Computed values

Compound & Space group & Case & measured & Method & Remark & Highest zone-center phonon frequency [cm-1] \\
\hline
A-type La2O3 & - & (0001) biaxial strain, ε = -1.2% & unstrained La2O3 (P-3m1): highest zone-centre phonon = 408 cm⁻¹ (single crystal, Raman spectroscopy) & DFT-PBEsol & without LO-TO splitting & 442 \\
N1 Sb1 Zn3 & Pm-3m, #221 & - & - & PET-OMAD-S (machine-learned potential) & without LO-TO splitting & 345 \\
Ag1 I1 & Fm-3m, #225 & - & Ag1 I1 (P63mc): highest zone-centre phonon = 112 cm⁻¹ (nanostructure, Raman scattering) & DFT-PBEsol & without LO-TO splitting & 67 \\
Nb1 Ru2 Ta1 & P4/mmm, #123 & - & - & MACE-MPA-0 (machine-learned potential) & without LO-TO splitting & 183 \\
Ca1 Si1 Sr1 & Pnma, #62 & - & - & DFT-r2SCAN & without LO-TO splitting & 245 \\
Ta1 W2 & I4/mmm, #139 & - & - & PET-MAD-S 1.6 (machine-learned potential) & without LO-TO splitting & 186 \\
Li1 Mg1 & P-6m2, #187 & - & - & DFT-PBEsol & without LO-TO splitting & 313 \\
reidite (ZrSiO4) & - & - & highest zone-centre phonon = 887 cm⁻¹ (298 K, Raman) & DFT-PBEsol & without LO-TO splitting & 875 \\
ZrOs & Pm-3m & - & - & PET-OMAD-S (machine-learned potential) & without LO-TO splitting & 177 \\
CuPt-ordered AlGaAs2 & - & - & - & PET-OMat-S (machine-learned potential) & without LO-TO splitting & 348 \\
Ir1 Ru1 & P4/mmm, #123 & - & - & DFT-PBE & without LO-TO splitting & 168 \\
alpha-Zr2N2S & - & - & - & DFT-PBEsol & without LO-TO splitting & 593 \\
Bi1 Li1 Se2 & Fd-3m, #227 & - & - & r2SCAN+rVV10 & without LO-TO splitting & 226 \\
B1 N1 & F-43m, #216 & [110] axis strained uniaxially by +3% & unstrained B1 N1 (F-43m): highest zone-centre phonon = 1054 cm⁻¹ & DFT-PBEsol & without LO-TO splitting & 1054 \\
breithauptite (NiSb) & P6_3/mmc, #194 & - & - & DFT-PBEsol & without LO-TO splitting & 265 \\
Cd1 Ge1 N2 & R-3m, #166 & - & - & DFT-PBEsol & without LO-TO splitting & 595 \\
rock-salt TiC & Fm-3m & at 3 GPa & - & DFT-PBEsol & without LO-TO splitting & 552 \\
Hg1 S2 Zn1 & R3m, #160 & - & - & PET-OMAD-S (machine-learned potential) & without LO-TO splitting & 323 \\
Cd2 P2 Sr1 & P-3m1, #164 & - & - & DFT-PBEsol & without LO-TO splitting & 256 \\
C2 Mo1 Ta3 & P3m1, #156 & - & - & PET-MAD-S 1.6 (machine-learned potential) & without LO-TO splitting & 630 \\
Cu1 Ga1 Ti2 & I4/mmm, #139 & - & - & DFT-PBEsol & without LO-TO splitting & 291 \\
CrB-type NiB & - & (001) biaxial strain, ε = +1% & - & DFT-PBEsol & without LO-TO splitting & 795 \\
I1 Sb1 Te1 & P3m1, #156 & - & - & r2SCAN+rVV10 & without LO-TO splitting & 181 \\
delafossite CuScO2 & R-3m, #166 & - & - & DFT-HSE06 & without LO-TO splitting & 701 \\